Simulation summary

crystal & space group & system & experimental value & theory & volume [Å³ per atom] \\
\hline
antifluorite dirubidium selenide & No. 225 & - & volume = 42.97 Å³/atom (diffraction) & PBE & 44 \\
Ba$_{2}$Pd & No. 205 & - & - & r²SCAN & 41 \\
cobalt(II) carbonate (CoCO$_{3}$) & No. 167 & - & volume = 9.39 Å³/atom (diffraction) & r²SCAN+U+rVV10 & 9 \\
hexagonal rhenium diboride & - & - & volume = 9.08 Å³/atom (diffraction) & PET-OMAD-S (machine-learned potential) & 9 \\
chalcopyrite MgSiAs2 & I-42d & - & - & r²SCAN & 23 \\
lithium manganate (LiMn$_{2}$O$_{4}$) & No. 166 & - & LiMn2O4 (Fd-3m): volume = 10.00 Å³/atom (diffraction) & r²SCAN+U & 10 \\
Zr$_{2}$Ni & No. 140 & -1.2% uniaxial strain along [100] & unstrained Zr2Ni (I4/mcm): volume = 18.47 Å³/atom (diffraction) & PBEsol & 18 \\
BaSrMg4Sb4 & C2/m & - & - & PBEsol & 31 \\
barium metal (Ba) & No. 225 & - & Ba (Im-3m): volume = 62.50 Å³/atom (5 K, diffraction) & PBE & 64 \\
MoTaCN & No. 156 & - & - & r²SCAN & 10 \\
titanium diantimonide (TiSb$_{2}$) & No. 140 & - & volume = 21.51 Å³/atom (293 K, diffraction) & r²SCAN & 22 \\
copper trifluoride (CuF$_{3}$) & No. 167 & - & - & PBE & 12 \\
wurtzite aluminium nitride & No. 186 & -1% biaxial strain in the (0001) plane & unstrained AlN (P63mc): volume = 10.43 Å³/atom (diffraction) & LDA & 10 \\
LiGaTeCl$_{2}$ & No. 31 & - & - & r²SCAN & 27 \\
MoSSe & No. 156 & +3% biaxial strain in the (0001) plane & - & PBE+D3(BJ) & 19 \\
Heusler ScPd$_{2}$Ga & - & - & volume = 15.97 Å³/atom (diffraction) & vdW-DF2 & 18 \\